Cs2PtI6 (Fm-3m) by hybrid DFT (HSE06) → computed smallest direct band-gap energy E$_g$,dir 1.18 eV [experiment: optical gap = 1.3 eV (powder, UV-vis-NIR with integrating sphere)]